DFT results

When a vacant Ge site in scheelite ZrGeO4 is calculated with HSE06 (remark: further charges may be stable), the transition level above valence band (+2/0) is 1.77 eV, the transition level below conduction band (+2/0) is 4.01 eV, the transition level above valence band (0/-1) is 2.16 eV, the transition level below conduction band (0/-1) is 3.62 eV, the transition level above valence band (-1/-2) is 2.36 eV and the transition level below conduction band (-1/-2) is 3.41 eV. In experiments on NaLuS2 (R-3m), the volume is 21.49 Å³/atom (293 K, diffraction). We ran r2SCAN on NaLuS2 (R-3m, rhombohedral) and found that its volume is 22 Å³/atom. We ran PET-OMat-S (machine-learned potential) on LaPdCuZn (R3m, rhombohedral) (-3.6% biaxial strain parallel to (11-20), zero out-of-plane strain) and found that its energy relative to the unstrained cell is 28.11 meV/atom and its mean in-plane stress, positive in tension is -6.754 GPa. When LiAg3TiSe4 (P-43m, cubic) is calculated with r2SCAN+rVV10, the nearest neighbours (Ti–Se) is 2.48 Å, the nearest neighbours (Ag–Se) is 2.58 Å and the nearest neighbours (Li–Se) is 2.78 Å.